{"compound": "scheelite-type YAsO₄", "method": "r²SCAN with spin–orbit coupling", "VB spin splitting [meV]": 0.00, "valence-band spin-splitting coefficient α [eV Å]": 0.00, "conduction-electron spin splitting [meV]": 0.00, "SOC-induced spin-splitting parameter α (conduction band) [eV Å]": 0.00}
{"compound": "ordered Mg₀.₂₅Cd₀.₇₅Se", "space_group": "No. 215", "system": "selenium vacancy defect (Vac(Se)), defect formation energy minimized over growth conditions", "method": "r²SCAN+rVV10 with HSE06 band edges", "formation energy in the +2 charge state with the Fermi level at the valence band maximum [eV]": -0.49, "formation energy in the +1 charge state with the Fermi level at the valence band maximum [eV]": 1.12, "formation energy in the 0 charge state with the Fermi level at the valence band maximum [eV]": 1.72, "formation energy in the -1 charge state with the Fermi level at the valence band maximum [eV]": 4.17, "formation energy in the -2 charge state with the Fermi level at the valence band maximum [eV]": 6.72}
{"compound": "Ga4SnSb2Te", "space_group": "I-42m", "method": "DFT-PBEsol", "lowest ω_opt(Γ) (< 0 if imaginary) [1/cm]": 47.83, "directionally averaged lattice thermal conductivity κ_L at 300 K [W/m·K]": 12.11, "basal-plane (⊥ c) lattice thermal conductivity at T = 300 K [W/m·K]": 12.42, "isotropic average of the lattice thermal conductivity tensor at 300 K in the absence of isotopic disorder [W/m·K]": 12.30}
{"compound": "ordered Cs₀.₅K₀.₅Au", "space_group": "No. 38", "method": "DFT-r2SCAN", "formation energy [eV per atom]": -0.33}
{"compound": "SmYS₂I₂", "space_group": "No. 25", "method": "DFT-HSE06", "remark": "4f levels left out", "computed electronic band gap [eV]": 3.49}
{"compound": "Al (111) (Fm3̄m) on LuMg (110) (Pm3̄m)", "method": "r²SCAN+rVV10", "work of separation (WoS) [J/m^2]": 2.24, "shortest distance across the interface [Å]": 2.73, "contact potential difference Φ(Al) − Φ(LuMg) [eV]": 0.186}
{"compound": "Cu₂ZnGeSe₂S₂", "space_group": "No. 31", "method": "r²SCANh", "computed electronic band gap [eV]": 1.36, "expt.": "Cu2ZnGeSe2S2 (alloy, I-4): band gap = 1.69 eV (film, external quantum efficiency edge)"}
{"compound": "K₂O", "space_group": "No. 141", "method": "DD-RSH-CAM", "computed electronic band gap [eV]": 3.19}
{"compound": "TiTaF", "space_group": "No. 8", "method": "r²SCAN+rVV10", "mass per unit volume [g/cm^3]": 9.36}
{"compound": "BPS4", "space_group": "I222", "system": "at 300 K", "method": "r²SCAN+rVV10", "phononic part of the thermal conductivity for heat flow along the crystallographic a axis [W/m·K]": 33, "LTC along the b-axis [W/m·K]": 1.0, "c-axis phonon thermal conductivity k_ph [W/m·K]": 1.4}
{"compound": "Mg2RhAu3", "space_group": "Pm", "method": "DFT-r2SCAN", "reflectance at 450 nm [%]": 60, "reflectance at 550 nm [%]": 59, "reflectance at 633 nm [%]": 60, "reflectance at 650 nm [%]": 60}
{"compound": "MgIrPtZn", "space_group": "No. 216", "method": "DFT-r2SCAN", "average net Bader charge per Mg atom [e]": 1.63, "average net Bader charge per Ir atom [e]": -1.09, "average net Bader charge per Pt atom [e]": -1.12, "average net Bader charge per Zn atom [e]": 0.58}
{"compound": "CuIn₄SnS₈", "space_group": "No. 160", "method": "DFT-r2SCAN", "plasma frequency [eV]": 2.05, "root-mean-square Fermi velocity [×10⁵ m/s]": 4.45, "electrical resistivity times electron MFP [×10⁻¹⁶ Ω m²]": 54.4, "minimum unscreened plasma frequency [eV]": 1.80, "highest plasma frequency ω_p in any direction [eV]": 2.16, "ρλ product along the best axis [×10⁻¹⁶ Ω m²]": 47.9}
{"compound": "Y₃Sc₃Al₂N₈", "space_group": "No. 160", "method": "DFT-r2SCAN", "electron effective mass m* [mₑ]": 0.31}
{"compound": "a-O₀.₆₆₆₇Ge₀.₃₃₃₃", "system": "sulfur-for-oxygen substitution (S(O)), average over sites", "method": "DFT-HSE06", "remark": "this method failed its lab check; a learned potential made the glass", "(2+/+) thermodynamic transition level above the valence band edge [eV]": 2.18, "(2+/+) thermodynamic transition level below the conduction band edge [eV]": 3.04, "(+/0) thermodynamic transition level above the valence band edge [eV]": 1.18, "(+/0) thermodynamic transition level below the conduction band edge [eV]": 4.04, "(2+/0) thermodynamic transition level above the valence band edge [eV]": 1.68, "(2+/0) thermodynamic transition level below the conduction band edge [eV]": 3.54}
{"compound": "CaIn2I4", "space_group": "C2/m", "method": "WC", "electron effective mass m* [mₑ]": 0.59}
{"compound": "Hg₃AsS₄Cl", "space_group": "No. 186", "method": "LAK", "formation energy [eV per atom]": -0.24}
{"compound": "C₁₃H₁₆O₂", "space_group": "No. 2", "method": "r²SCAN+rVV10", "density of states effective mass for electrons [mₑ]": 11, "N_c at 300 K [cm⁻³]": 8.9e+20, "spacing of the two lowest CBs [eV]": 0.00, "hole effective mass [mₑ]": 4.9, "valence-band density-of-states effective mass [mₑ]": 4.1, "N_V (300 K) [cm⁻³]": 2.1e+20}
{"compound": "K₂VF₅·H₂O", "space_group": "No. 15", "method": "r²SCAN with spin–orbit coupling", "magnetic polarization J (spin only) [T]": 0.16}
{"compound": "TbBi₂O₄I", "space_group": "No. 123", "method": "DFT-r2SCAN", "ω_max [1/cm]": 562, "average phonon frequency [1/cm]": 244, "equivalent Debye temperature for the first phonon frequency moment [K]": 468, "widest gap in the phonon density of states [1/cm]": 0, "phonon zero-point energy E_ZP [meV/atom]": 45.3, "c_V(298 K) [kJ/(kg K)]": 0.224}
{"compound": "millerite (NiS)", "space_group": "No. 160", "method": "r²SCAN-L", "m_spin(Ni) [μB]": 0.00, "expt.": "NiS (phase not stated): ordered moment = 1.7 μB (for Ni, antiferromagnetic phase, absolute moment)"}
{"compound": "SrAg2SiS4", "space_group": "I222", "method": "DFT-r2SCAN", "electron effective mass m* [mₑ]": 0.29}
{"compound": "Ag₅(BF₄)₂F₄", "space_group": "No. 2", "method": "r²SCAN shifted to the HSE06 gap", "n_∞": 1.74, "high-frequency relative permittivity": 3.01, "refractive index at a wavelength of 589 nm": 2.12, "Δn (long-wavelength limit)": 0.179, "double refraction for 589 nm light": 0.599, "direct optical absorption onset E_onset at 1 μm⁻¹ [eV]": 2.23}
{"compound": "Ca₃W₂N₆", "space_group": "No. 139", "system": "free holes", "method": "HSE06 with spin–orbit coupling", "Seebeck coefficient at 600 K and a carrier concentration of 1e+18 cm⁻³ [uV/K]": -2, "Seebeck coefficient at 600 K and a carrier concentration of 1e+19 cm⁻³ [uV/K]": -2, "Seebeck coefficient at 600 K and a carrier concentration of 1e+20 cm⁻³ [uV/K]": -1, "Seebeck coefficient at 600 K and a carrier concentration of 1e+21 cm⁻³ [uV/K]": 6}